Ba₂La₄CuPtO₁₀ (Cmmm) was studied in r2SCAN+U, where its E_hull equals 0.0 meV atom⁻¹, its density equals 7.42 g/cm^3 and its formation energy with SOC equals -2.971 eV atom⁻¹.
Within r2SCAN, Zr₂S (Pnma) is found to have a mean atomic volume of 18.6 Å³/atom.
Within r2SCAN+rVV10, TlSmTe₂ (R3̄m) is found to have a square root of the c-axis mean-square displacement (MSD) of Tl at 298 K of 0.145 angstrom, a root mean square atomic displacement (Tl, ⊥ c, 298 K) of 0.152 angstrom, a square root of the c-axis mean-square displacement (MSD) of Sm at 298 K of 0.113 angstrom, a root mean square atomic displacement (Sm, ⊥ c, 298 K) of 0.094 angstrom, a square root of the c-axis mean-square displacement (MSD) of Te at 298 K of 0.106 angstrom and a root mean square atomic displacement (Te, ⊥ c, 298 K) of 0.101 angstrom.
Within PBEsol+D3(BJ), BeNa2SnSe4 (I-42m) (remark: doubtful: it includes the strain energy of another functional's geometry) is found to have a ΔHf of -0.66 eV atom⁻¹.
Within PET-OMat-S (machine-learned potential), CaAgGe (P6₃/mmc) (remark: without LO-TO splitting) is found to have a maximum zone-center phonon frequency (no LO-TO splitting) of 202 cm⁻¹.
Within r2SCAN+U, Sr₃Ta₂VO₉ (P3̄m1) is found to have an electron density-of-states effective mass of 1.5 m_0, a CB effective density of states at 300 K of 4.6e+19 per cm³, a separation between the lowest conduction band and the next one of the same spin of 0.18 eV, an effective mass (holes) of 2.3 m_0, a valence band DOS mass of 5.7 m_0 and an effective density of states in the valence band at 300 K of 3.4e+20 per cm³.
Within r2SCAN, KAlP₄O₁₂ (C2/m) is found to have a principal EFG component Vzz at the K site of 0.94 ×10²¹ V/m², an asymmetry parameter η of the K EFG tensor of 0.70, a magnitude of CQ(K) of 1.36 MHz, a maximum potassium nuclear quadrupole resonance (NQR) frequency of 0.737 MHz, a principal EFG component Vzz at the Al site of -1.00 ×10²¹ V/m² and an asymmetry parameter η of the Al EFG tensor of 0.55.
Within GW (G₀W₀@r2SCAN), Sr2InTaO6 (C2/m) is found to have a theoretical energy band gap of 6.31 eV. Experimentally, Sr2InTaO6 (P21/c) has a band gap of 3.84 eV (powder, diffuse reflectance).
Within r2SCAN, B₂AsP (P4̄m2) is found to have an elastic modulus c11 of 375 GPa, an elastic modulus c12 of 20.8 GPa, an elastic modulus c13 of 70.6 GPa, an elastic modulus c33 of 323 GPa, an elastic modulus c44 of 175 GPa and an elastic modulus c66 of 126 GPa.
SmMgPd (P6̄2m) was studied in r2SCAN, where its λ_dip (reflectance) equals 410 nm and its dip reflectivity R_dip equals 42 %.
Within r2SCAN with HSE06 band edges, interstitial O in Al2Si2O7 (C2/c) (in the growth that favours it most) is found to have a defect formation energy ΔHD,q (q = +1, EF = EV) of 1.53 eV, a defect formation energy ΔHD,q (q = 0, EF = EV) of 3.24 eV, a defect formation energy ΔHD,q (q = -1, EF = EV) of 6.31 eV and a defect formation energy ΔHD,q (q = -2, EF = EV) of 10.22 eV.
Fr₄TcO₅ (I4) was studied in r2SCAN, where its Tc atomic magnetic moment μ(Tc) equals 0.44 μB.
Within r2SCAN+rVV10, Cs₃PbNp₃S₈ (R3̄m) is found to have a Np atomic magnetic moment μ(Np) of 3.20 μB.
Within r2SCAN+rVV10, Rb₂MgPa₂Te₆ (C2/m) is found to have a magnitude of CQ(Mg) of 0.489 MHz and a maximum magnesium nuclear quadrupole resonance (NQR) frequency of 0.139 MHz.
Within r2SCAN, KCo2In9 (P6/mmm) is found to have an unscreened Drude plasma energy of 2.55 eV, a minimum Drude plasma frequency over polarization directions of 2.45 eV, a lowest bulk plasmon energy of 11.70 eV, a plasmonic quality factor −ε1/ε2 at 633 nm of 0.10, a total solar absorptance of an opaque surface of 38 % and a luminous transmittance of a 10 nm thick film of 15 %.
Te (R3̄) was studied in r2SCAN+rVV10, where its avg. Bader charge (Te) equals 0.00 e.